Calculated properties

- YZn (Pnma): DFT (r2SCAN) bulk modulus 63 GPa; vs experimental value: YZn (Pm-3m): bulk modulus = 62 GPa
- cubic strontium fluoride (No. 225): DFT (r2SCAN) bulk modulus 74 GPa; vs experimental value: bulk modulus = 70 GPa (fluorite)
- BaSrY2O5 (P-1), P-1 order with 100% unlike pairs: SevenNet-l3i5+D3(BJ) (machine-learned potential) bulk modulus 103 GPa
- Ag3SiTe4 (Pmn21): DFT (PBEsol) bulk modulus 50 GPa
- LaAuZnAl2 (I-4m2): DFT (r2SCAN) bulk modulus 88 GPa
- SrNi2P2 (No. 139): MACE-MPA-0 (machine-learned potential) bulk modulus 53 GPa
- Nb2Mn3Zn (No. 194): DFT (r2SCAN) bulk modulus 111 GPa
- Ta2RuPtSn2 (I-42d): DFT (r2SCAN) bulk modulus 183 GPa
- ScPdAs (No. 216): DFT (r2SCAN) bulk modulus 118 GPa
- CaNiSc4O8 (R3m): r2SCAN+U bulk modulus 153 GPa
- Ba3CaAu2O4Cl2 (Pm): DFT (r2SCAN) bulk modulus 48 GPa
- Ba2Ca2Mg15 (No. 166): DFT (r2SCAN) bulk modulus 29 GPa
- ScSn2 (I41/amd): DFT (r2SCAN) bulk modulus 69 GPa
- TeS (P1): DFT (PBEsol) bulk modulus 26 GPa
- Ba4Ru3O10 (No. 139): DFT (r2SCAN) bulk modulus 145 GPa; vs experimental value: Ba4Ru3O10 (Cmce): bulk modulus = 113.3 GPa (X-ray diffraction to 5.4 GPa)
- Hf2TaC3 (No. 62): DFT (r2SCAN) bulk modulus 278 GPa
- NbPd4Au (C2/m): DFT (r2SCAN) bulk modulus 198 GPa
- MgCr2Te4 (Fd-3m): r2SCAN+rVV10 bulk modulus 55 GPa
- Zr2MoIn (Fm-3m): DFT (r2SCAN) bulk modulus 135 GPa
- Ca3InO (No. 221): SevenNet-0 (machine-learned potential) bulk modulus 52 GPa
- CaNi4Ga3 (R-3m): MACE-MPA-0 (machine-learned potential) bulk modulus 90 GPa
- Ca2V(PO4)(P2O7) (No. 14): r2SCAN+U bulk modulus 87 GPa
- GaIrSe3 (No. 160): r2SCAN+rVV10 bulk modulus 51 GPa
- Ca3Pd4Sn2 (No. 12): DFT (r2SCAN) bulk modulus 68 GPa
- UO2 (Fm-3m): DFT (r2SCAN) bulk modulus 200 GPa; vs experimental value: bulk modulus = 212.7 GPa (fluorite, single crystal, from stiffness constants)
- Eu2HoTaO6 (P21/c): DFT (r2SCAN) bulk modulus 156 GPa
- Sr2(CN2)Cl2 (No. 12): DFT (r2SCAN) bulk modulus 46 GPa
- Rh3InAl2 (No. 123): DFT (r2SCAN) bulk modulus 195 GPa
- TbPd2Si2 (No. 139): DFT (r2SCAN) bulk modulus 143 GPa
- Sr2H3I (P-3m1): DFT (r2SCAN) bulk modulus 35 GPa
- alpha-boron (No. 166): DFT (r2SCAN) bulk modulus 215 GPa; vs experimental value: B (β-rhombohedral (B106), R-3m): bulk modulus = 184 GPa
- HfNbMo4 (Cmmm): DFT (r2SCAN) bulk modulus 216 GPa